When cadmium sulfide (CdS) (space group #59) is calculated with HSE06, the calculated band gap is 2.20 eV. In the lab, CdS (hexagonal, P63mc) shows a band gap of 2.42 eV. We ran r2SCAN on Hf5Mn4Ga (space group #123) and found that its calculated band gap with spin-orbit coupling is 0.00 eV. When conduction electrons in Cu2InAlSe2S2 (space group #5) is calculated with r2SCAN with spin–orbit coupling (remark: The undoped crystal's own electrons and holes change the coefficient by 10 μV/K or more up to 10¹⁸ per cm³ at 900 K, and the second set's often at heavier doping and lower temperature too. Those values hang on the gap, and on giving electrons and holes the same relaxation time. r2SCAN usually makes a gap too narrow. HSE06 gives these bands a gap of 1.71 eV), the highest power factor over relaxation time (300 K) is 1.5 ×10¹⁰ W/(m K² s), the highest power factor over relaxation time (600 K) is 4.1 ×10¹⁰ W/(m K² s) and the highest power factor over relaxation time (900 K) is 8.1 ×10¹⁰ W/(m K² s). We ran HSE06 on Hg2Ga2S3Te (space group #6) and found that its calculated band gap is 0.00 eV. When MnCr2Se3S (space group #8) (600 K) is calculated with r2SCAN, the median speed (heat carriers along the best direction) is 1.8 km/s and the median lifetime (heat carriers along the best direction) is 3.6 ps. We ran r2SCAN+U on Ca3MgMnO6 (space group #167) and found that its mean on site force constant (Ca) is 134 N/m, its mean on site force constant (Mg) is 168 N/m, its mean on site force constant (Mn) is 509 N/m and its mean on site force constant (O) is 182 N/m. When a Mg dopant on an In site (Mg_In) in InGaO3 (space group #148) is calculated with DD-RSH-CAM (remark: further charges may be stable), the transition level above valence band (0/-1) is 1.91 eV and the transition level below conduction band (0/-1) is 2.58 eV. We ran r2SCAN on La6RhIr2Pt (space group #146) and found that its wavelength (dip in reflectance) is 610 nm and its reflectance (dip in reflectance) is 40 %. When Mo2RuNi (space group #139) is calculated with HISS+SOC, the calculated band gap is 0.00 eV. When 1L-WSSe (Se side down) supported on NiAl(110) is calculated with r2SCAN+rVV10, the unrelaxed work of separation is 0.356 J/m², the spacing is 3.514 Å, the work function of the contact is 4.881 eV and the change of vacuum level on adding the sheet is 0.532 eV. When W2Mo2S7Se (space group #156) is calculated with PBEsol+DMFT, the largest lasting moment of a d shell in the paramagnet is 0.063 μB and the largest instantaneous moment of a d shell is 1.735 μB. When Na3RaAs2 (space group Immm) is calculated with r2SCAN+rVV10, the mean Bader charge (Na) is 0.78 e, the mean Bader charge (Ra) is 1.26 e and the mean Bader charge (As) is -1.80 e. When the cubic Ar(111)/rhombohedral CaPtF6(01-12) heterointerface, lattice match 3 is calculated with r2SCAN+rVV10 with HSE06 band edges, the valence offset (film less substrate) is -1.50 eV and the conduction offset (film less substrate) is 4.27 eV. We ran r2SCAN on a complex of the N vacancy and a H interstitial defect (V_N–H_i) in aluminum nitride (AlN) and found that its binding energy (positive if they attract) (v_N(+1) + H_i(-1) → v_N–H_i(0)) is 1.48 eV, its binding energy (positive if they attract) (v_N(0) + H_i(-1) → v_N–H_i(-1)) is 0.95 eV and its binding energy (positive if they attract) (v_N(-1) + H_i(-1) → v_N–H_i(-2)) is 0.45 eV. When BiPSe4 (space group #15) is calculated with r2SCAN+rVV10, the energy above hull is 133 meV/atom, the cohesive energy is 2.94 eV/atom, the density is 5.05 g/cm³ and the formation energy with spin-orbit coupling is -0.084 eV/atom. We ran HSE06 on a (10-10)-oriented Sc2FeCo3 surface (space group #194) (film 8.4 angstroms in thickness) (remark: doubtful: it includes the strain energy of another functional's geometry) and found that its surface energy is 1.65 J/m2. When NaNiPaSe3 (space group Cmcm) is calculated with r2SCAN shifted to the HSE06 gap, the calculated onset above band gap is 0.10 eV, the onset of direct absorption at 10 per μm is 1.84 eV, the direct absorption at 589 nm is 32 per μm and the efficiency of an ideal solar cell 0.5 μm thick by direct absorption is 30.1 %. We ran r2SCAN+rVV10 on AgGa2AsSe2 (space group #119) (300 K) and found that its frequency below which heat is carried (50%) is 56 cm-1 and its frequency below which heat is carried (90%) is 148 cm-1. We ran HSE06 on the (110) surface of Sc4ZrRu5 (space group P4/mmm) (9.0 Å film) and found that its density of states within about 0.2 eV of the Fermi level is 0.592 states/eV per atom. When SrTe2 (space group I4/mcm) is calculated with r2SCAN with spin–orbit coupling (remark: The undoped crystal's own electrons and holes change the coefficient by 10 μV/K or more up to 10¹⁸ per cm³ at 600 K and up to 10¹⁹ at 900 K, and the second set's often at heavier doping and lower temperature too. Those values, of which some even have their sign reversed, hang on the gap, and on giving electrons and holes the same relaxation time. r2SCAN usually makes a gap too narrow. HSE06 gives these bands a gap of 0.84 eV), the undoped Seebeck coefficient (300 K) is -18 μV/K, the undoped Seebeck coefficient (600 K) is -41 μV/K and the undoped Seebeck coefficient (900 K) is -44 μV/K. We ran r2SCAN on RbLi3Ga4H4 (space group #6) and found that its volume is 18.7 Å³/atom. We ran PET-OMat-S (machine-learned potential) on strontium metasilicate (SrSiO3) (space group #148) (remark: without LO-TO splitting) and found that its top optical phonon is 756 cm-1. We ran r2SCAN on the (10-11) surface of CaZn2F6 (space group P-31m) (ending in F over F and Zn, from the bulk band edges) and found that its surface ionization energy is 8.46 eV. We ran r2SCAN on LiBi2IrO6 (space group P21/c) and found that its distance to the next valence band of its spin is 0.00 eV. When rhombohedral TlBiS2(10-14) contacted by L12 NbRh3(100) is calculated with r2SCAN+rVV10 with HSE06 band edges (remark: this method failed a lab check: a barrier's change between two metals on one substrate), the hole barrier is 0.892 eV. We ran PBEsol on zirconium monoboride (ZrB) (space group #62) and found that its elastic Debye temperature is 649.0 K. When a Tl dopant on a Pb site (Tl_Pb) in PbTi3O7 (space group #11) is calculated with r2SCAN with HSE06 band edges, the zero phonon line (electron capture at charge 0) is 2.15 eV, the relaxation energy (electron capture at charge 0) is 0.99 eV, the mean phonon energy (electron capture at charge 0) is 52 meV, the lower bound on the Huang Rhys factor (electron capture at charge 0) is 18.9, the classical barrier to nonradiative capture (electron capture at charge 0) is 0.34 eV and the emission peak if radiative (electron capture at charge 0) is 1.16 eV. We ran HSE06 on Se on O's site in amorphous In2O3 (mean over sites) (remark: this method failed its lab check; a learned potential made the glass; often metastable) and found that its transition level above valence band (+2/+1) is 2.45 eV and its transition level below conduction band (+2/+1) is -0.32 eV. We ran r2SCAN on BaO3 (space group #41) (at 5 GPa) and found that its lowest optical phonon at the zone centre (negative if imaginary) is -39.33 cm⁻¹, its mean electronic relative permittivity is 3.115 and its long-wavelength refractive index (mean over directions) is 1.765. We ran r2SCAN on strontium diselenite (SrSe2O5) (space group #2) and found that its net moment is 0.00 μB/atom. We ran PBEsol on alpha-WSnO4 (+1% isotropic strain within the (001) plane) and found that its volume is 13.8 Å³/atom. As measured, unstrained WSnO4 (Pnna) has a volume of 13.65 Å³/atom (diffraction). We ran r2SCAN+rVV10 on Tl2TiCl6 (space group #225) and found that its rms displacement along one axis at 298 K (Tl) is 0.210 Å, its rms displacement along one axis at 298 K (Ti) is 0.133 Å and its rms displacement along one axis at 298 K (Cl) is 0.169 Å.